Simulation summary

Compound & Symmetry & Case & Theory & V/N [Å³/atom] & experiment \\
\hline
SnCu$_2$ & P6$_3$/mmc & - & vdW-DF3-opt2 & 15.9 & - \\
InTe & Fm-3m & pressurized to 1.5 GPa & SG4 & 28.0 & InTe (Fm-3m) at ambient pressure: volume = 29.22 Å³/atom (diffraction) \\
Ti$_3$ON & Imm2 & spin-unpolarized & DFT-r2SCAN & 11.2 & - \\
CdCoFe$_{14}$ & Cmmm & (001) in-plane biaxial strain of +2.4% & PET-OMat-S (machine-learned potential) & 12.5 & - \\
orthorhombic LaS$_2$ & - & - & DFT-r2SCAN & 23.3 & volume = 22.93 Å³/atom (diffraction) \\
ScIr3Al2 & P4/mmm & - & DFT (LDA) & 14.1 & - \\
Ag4Bi2O5 & Pnna & - & r2SCAN+rVV10 & 16.0 & volume = 16.22 Å³/atom (diffraction) \\
YAgSe2 & P2/m & - & DFT (LDA) & 24.3 & - \\
SnCuNiRh & F-43m & - & vdW-DF3-opt2 & 14.0 & - \\
MnZnCuCaSe4 & I-4 & - & DFT-r2SCAN & 23.1 & - \\
MnCr$_4$ & I4/m & - & DFT-r2SCAN & 13.4 & - \\
In3GaAlAs5 & Cm & at 4 GPa & DFT-HSE06 & 24.7 & - \\
SnHf$_2$GeO$_8$ & Cmmm & - & PET-MAD-S 1.6 (machine-learned potential) & 11.6 & - \\
PuNd$_2$Ca$_3$N$_6$ & C2/m & - & DFT-r2SCAN & 15.6 & - \\
SbGaSeTe2 & R3m & - & r2SCAN+D3(BJ) & 28.1 & - \\
Cu5S4Te & R3m & - & DFT-HSE06 & 18.7 & - \\
Ta$_2$Te$_3$ & C2/m & - & vdW-DF-cx & 25.6 & volume = 25.83 Å³/atom (diffraction) \\
RuRh & Pm-3m & - & TPSS & 14.2 & - \\
La5Au & P4/mmm & - & DFT-r2SCAN & 34.6 & - \\
Sn$_6$CuLa$_2$ & Amm2 & - & DFT-r2SCAN & 27.1 & - \\
Ge$_3$Si$_3$C$_2$ & Pmm2 & - & GFN1-xTB (tight binding) & 17.1 & - \\
HfNTe & P4/nmm & - & DFT-r2SCAN & 22.4 & - \\
Mg3Zn3S2Te2Se2 & Cm & - & DFT-r2SCAN & 25.3 & - \\
RuKAsO$_6$ & P312 & - & DFT-r2SCAN & 14.4 & - \\
GaBPAs & R3m & - & PET-OMAD-S (machine-learned potential) & 16.6 & - \\
SnSc$_2$MgO$_6$ & R3 & pressurized to 12 GPa & DFT-PBEsol & 10.7 & - \\
Al$_3$Ir$_3$Ge$_4$ & Im-3m & - & DFT-r2SCAN & 16.5 & - \\
AlTcZr$_2$ & P4/mmm & - & DFT-r2SCAN & 18.5 & - \\
C13H12O4 & P21 & - & r2SCAN+rVV10 & 8.8 & - \\
Rb2In2SnO6 & C2/m & - & DFT-r2SCAN & 16.4 & - \\
AuFeSc$_4$ & C2/c & - & DFT-r2SCAN & 20.6 & - \\
Sr3Pb2Nb4O15 & P3m1 & - & DFT-HSE06 & 13.4 & - \\